double perovskite MgLa2GeO6, tellurium substitutional on magnesium, 1 in 4
functional: r2SCAN+rVV10
calculated largest energy gap near the Fermi level: 2.077 eV
calculated HOMO-LUMO gap: 2.077 eV

LuSeO3F [P21/m], hydrogen substitutional on oxygen (3-fold site), 1 in 12
functional: r2SCAN+D3(BJ)-ATM
remark: doubtful
calculated largest energy gap near the Fermi level: 1.417 eV

lithium strontium orthosilicate [I-42m], neutral silicon-on-lithium antisite, 32-atom cell
functional: DD-r2SCANH
calculated largest energy gap near the Fermi level: 3.968 eV
calculated HOMO-LUMO gap: 3.968 eV
net spin magnetisation per cell: 1 μB
maximum atom-resolved spin moment: 0.261 μB

pentavanadium octasulfide [C2/m], gold substitutional on sulfur (site 2 of 3), 1 in 16
functional: HISS
remark: doubtful: the cell isn't fully relaxed
calculated largest energy gap near the Fermi level: 1.288 eV
calculated HOMO-LUMO gap: 1.288 eV
net spin magnetisation per cell: 19 μB
maximum atom-resolved spin moment: 1.954 μB

CuC3NH4I, neutral nitrogen-on-carbon antisite (next to 1 H) in a sheet, 40-atom cell
functional: HSE
calculated largest energy gap near the Fermi level: 1.955 eV
calculated HOMO-LUMO gap: 1.955 eV
net spin magnetisation per cell: 1 μB
maximum atom-resolved spin moment: 0.217 μB

Cs2KIrF6 [Fm-3m]
functional: rMS-RPBEl
calculated largest energy gap near the Fermi level: 2.790 eV
calculated HOMO-LUMO gap: 2.790 eV

MgCd6Se6Te [R3m]
functional: HSE
calculated largest energy gap near the Fermi level: 1.418 eV
calculated HOMO-LUMO gap: 1.418 eV

Cd6SSe2Te3 [Cm], neutral Se vacancy (site 2 of 2), 36-atom cell
functional: HSE
calculated largest energy gap near the Fermi level: 1.529 eV
calculated HOMO-LUMO gap: 1.529 eV

Ga2TaSbO8 [Cmmm], germanium substitutional on gallium, 1 in 8
functional: HSE
calculated largest energy gap near the Fermi level: 3.084 eV
calculated HOMO-LUMO gap: 0.000 eV

Pb3SnTe4 [R-3m], Sb substituting for Te (next to 3 Pb and 3 Sn), 1 in 16
functional: HSE
remark: doubtful: the cells may differ in a second way, such as a distortion that only some of them made, so their differences needn't come from the stated change
calculated largest energy gap near the Fermi level: 0.678 eV
calculated HOMO-LUMO gap: 0.000 eV

distrontium stannate [P42/ncm]
functional: HSE
calculated largest energy gap near the Fermi level: 4.608 eV
calculated HOMO-LUMO gap: 4.608 eV
lab value: Sr2SnO4 (Cmce): optical gap 4.6 eV (roughly, at an unstated temperature, by optical absorption)

monoclinic indium orthoniobate, arsenic substitutional on niobium, 1 in 4
functional: HSE
calculated largest energy gap near the Fermi level: 4.499 eV
calculated HOMO-LUMO gap: 4.499 eV

Cd5B3O9F [Cm], neutral missing cadmium atom (next to 2 F and 4 O), 36-atom cell
functional: HSE
calculated largest energy gap near the Fermi level: 2.856 eV
calculated HOMO-LUMO gap: 0.084 eV
net spin magnetisation per cell: 2 μB
maximum atom-resolved spin moment: 0.391 μB

ordered Cs0.5Rb0.5MgBi [P4mm], neutral missing bismuth atom (site 1 of 2), 24-atom cell
functional: HSE
remark: doubtful: a hybrid seldom loses a moment, so this one has probably kept a false state from its start
calculated largest energy gap near the Fermi level: 0.651 eV
calculated HOMO-LUMO gap: 0.000 eV
net spin magnetisation per cell: 0.000 μB
maximum atom-resolved spin moment: 0.000 μB

CsLaSTe [R3m], yttrium substitutional on lanthanum, 1 in 13
functional: GGA-PBEsol
calculated largest energy gap near the Fermi level: 1.495 eV
calculated HOMO-LUMO gap: 1.495 eV

Ge2As2Te5 [P-3m1]
functional: TASK
calculated largest energy gap near the Fermi level: 0.263 eV
calculated HOMO-LUMO gap: 0.263 eV

Pb3CdSSe3 [P1], neutral selenium-on-sulfur antisite, 32-atom cell
functional: DD-RSH-CAM
calculated largest energy gap near the Fermi level: 1.201 eV
calculated HOMO-LUMO gap: 1.201 eV

cation-ordered rock salt trilithium niobate, lead substitutional on lithium, 1 in 12
functional: DD-r2SCANH
calculated largest energy gap near the Fermi level: 2.832 eV
calculated HOMO-LUMO gap: 1.897 eV
net spin magnetisation per cell: 1 μB
maximum atom-resolved spin moment: 0.581 μB

ordered CdS0.5Te0.5 [I-42d]
functional: TPSSh
calculated largest energy gap near the Fermi level: 1.538 eV
calculated HOMO-LUMO gap: 1.538 eV

zinc blende magnesium telluride
functional: HSE
calculated largest energy gap near the Fermi level: 3.299 eV
calculated HOMO-LUMO gap: 3.299 eV
lab value: band gap 3.67 eV (2 K)

ordered AlP0.25As0.75 [P-4m2], germanium substitutional on phosphorus, 1 in 4
functional: HSE
calculated largest energy gap near the Fermi level: 1.374 eV
calculated HOMO-LUMO gap: 0.000 eV
maximum atom-resolved spin moment: 0.231 μB

Cd4Hg3Se3Te4 [Cm], neutral Te vacancy (site 1 of 4), 42-atom cell
functional: HSE
calculated largest energy gap near the Fermi level: 0.624 eV
calculated HOMO-LUMO gap: 0.624 eV

actinium oxybromide [P4/nmm], selenium substitutional on bromine, 25% Se
functional: DD-r2SCANH
calculated largest energy gap near the Fermi level: 3.277 eV
calculated HOMO-LUMO gap: 2.020 eV
net spin magnetisation per cell: 1 μB
maximum atom-resolved spin moment: 0.706 μB

silver hexafluorotantalate [P42/mcm], bromine substitutional on fluorine (site 1 of 2), 1 in 24
functional: DFT-LDA
calculated largest energy gap near the Fermi level: 2.855 eV
calculated HOMO-LUMO gap: 2.855 eV